At the HSE06 hybrid DFT level, the F_Se defect in Ag2MgSiSe3S [No. 8] (site 4b at 0.11 0.23 0.71) shows an ε(+1/-1) − Ev of 1.55 eV and an Ec − ε(+1/-1) of 0.35 eV.
At the HSE06 hybrid DFT level, ZrPtGa [No. 194] (+1.5% uniaxial strain along [11-20]) shows a lowest optical-branch frequency at the BZ center (negative for an imaginary mode) of 54.97 cm^-1.
According to r2SCAN meta-GGA, CaMoN3 [No. 12] (at 300 K) has a median mean free path Λ of thermal energy carriers of 27 nm, a median group velocity of heat-carrying phonons of 3.3 km/s and a median τ of heat-carrying phonons of 7.3 ps.
According to r2SCAN with spin–orbit coupling, holes in the valence band of SrCaZnP2 [No. 36] (remark: The undoped crystal's own electrons and holes change the coefficient by 10 μV/K or more up to 10¹⁸ per cm³ at 600 K and up to 10¹⁹ at 900 K, and the second set's often at heavier doping and lower temperature too. Those values hang on the gap, and on giving electrons and holes the same relaxation time. r2SCAN usually makes a gap too narrow. HSE06 gives these bands a gap of 0.99 eV) has a thermopower S with 1e+18 carriers/cm³ at 300 K of 427 uV/K, a thermopower S with 1e+19 carriers/cm³ at 300 K of 236 uV/K, a thermopower S with 1e+20 carriers/cm³ at 300 K of 85 uV/K and a thermopower S with 1e+21 carriers/cm³ at 300 K of 26 uV/K.
According to r2SCAN with HSE06 band edges, TiAl on AlSb(110) (remark: this method failed a lab check: a barrier's change between two contacts on one III–V crystal; this method failed a lab check: a barrier's change between two nitrides or other such compounds on Si or Ge) has a φBn of 0.92 eV and a φBp of 0.65 eV.
According to r2SCAN meta-GGA, La3YCo [C2/m] has an interband contribution to ε2 at 3 eV of 13 and an interband contribution to ε2 at 5 eV of 4.1.
According to WC, LaScAl2O6 [No. 164] has a hole effective mass (harmonic mean over directions) of 1.685 m₀.
At the r2SCAN meta-GGA level, KCaP3O9 [No. 62] shows a me* of 0.59 m₀.
At the r2SCAN+rVV10 with HSE06 band edges level, interstitial H in Cd3TeS2 [Fdd2] (in the growth that favours it most) shows a formation energy (EF = Eg/2) of 1.37 eV.
According to GW (G0W0@r2SCAN), CuNbO3 [No. 14] (+2% biaxial strain in the (001) plane) has a calculated Eg (direct) of 1.397 eV and a median photon energy of the optical transitions of 4.678 eV. As measured, unstrained CuNbO3 (C2/m) has a smallest direct gap of 2.09 eV (powder, diffuse reflectance).
At the RPA@r2SCAN level, VRuP [No. 216] shows an E_form of -0.47 eV per atom.
According to r2SCAN+rVV10 shifted to the HSE06 gap, C6H6BrClKNO3S [No. 14] has a direct absorption onset at α = 1 μm⁻¹ of 4.32 eV, a calculated onset energy in excess of the band gap Eg of 0.13 eV, a direct absorption onset at α = 10 μm⁻¹ of 4.90 eV, an absorption coefficient at 589 nm from direct transitions of 0.00 per μm and an ideal solar cell efficiency for a 0.5 μm thick absorber with direct absorption only of 0.0 %.
At the HSE06 with spin–orbit coupling level, electrons in BaMo2O4(PO4)2 [P21/c] (remark: The electrons are so heavy that they may hop rather than move in bands, which the calculation assumes) shows a peak relaxation-time-normalized power factor at 300 K of 11 ×10¹⁰ W/(m K² s), a peak relaxation-time-normalized power factor at 600 K of 15 ×10¹⁰ W/(m K² s) and a peak relaxation-time-normalized power factor at 900 K of 15 ×10¹⁰ W/(m K² s).
According to r2SCAN meta-GGA, the (001) surface plane of SrCa2Ag [No. 63] (terminated by Ca over SrAg) has an E_surf of 0.49 J m⁻².
At the r2SCAN+rVV10 level, HfHSeI [R3m] shows an occupied I 5p band center relative to the valence band maximum of -3.28 eV.
At the r2SCAN meta-GGA level, CrGe2 [No. 139] (no spin) shows an atomic volume of 13.6 Å³/atom.
At the r2SCAN+rVV10 with HSE06 band edges level, CrGeTe3(0001) deposited on WSe2(0001) shows an Ev(CrGeTe3) - Ev(WSe2) of 0.0705 eV.
According to r2SCAN+rVV10, C12H16K2N12O16Zn [No. 12] has an occupation n_2p per O atom of 4.8, an occupied O 2p band center relative to the valence band maximum of -2.80 eV, an occupation n_2p per N atom of 4.0, an occupied N 2p band center relative to the valence band maximum of -4.91 eV, an occupation n_1s per H atom of 0.4 and an occupied H 1s band center relative to the valence band maximum of -7.13 eV.
At the PBEsol+DMFT level, Pd6Ni [C2/m] shows a largest long-lived d-shell local moment in the paramagnetic state of 0.810 μ_B and a highest instantaneous on-site magnetic moment of the d electrons of 1.056 μ_B.
According to r2SCAN meta-GGA, Ti4GaSn [P-6m2] has an E_form of -0.40 eV per atom.
At the r2SCAN+rVV10, quasi-harmonic to first order level, RbGeH [No. 11] shows an average Grüneisen parameter at 300 K (r2SCAN) of 1.08.
According to HSE06+D3, HfZrS3Se [Pm] (+2% uniaxial strain along [001], other dimensions held) has a calculated bandgap of 1.65 eV.
At the r2SCAN meta-GGA level, Ba2YTaO6 [I4/m] (at 300 K) shows a κL along a of 2.0 W/m-K, a lattice contribution to the b-axis thermal conductivity of 2.0 W/m-K and a κL along c of 2.1 W/m-K.
At the evGW0@PBEsol level, β-InSe [P63/mmc] (at 1 GPa) shows a calculated bandgap of 1.21 eV. When InSe (P63/mmc) is measured, the band gap is 1.34 eV (as the energy of the lowest free exciton, at 17 K, by optical absorption, on a single crystal).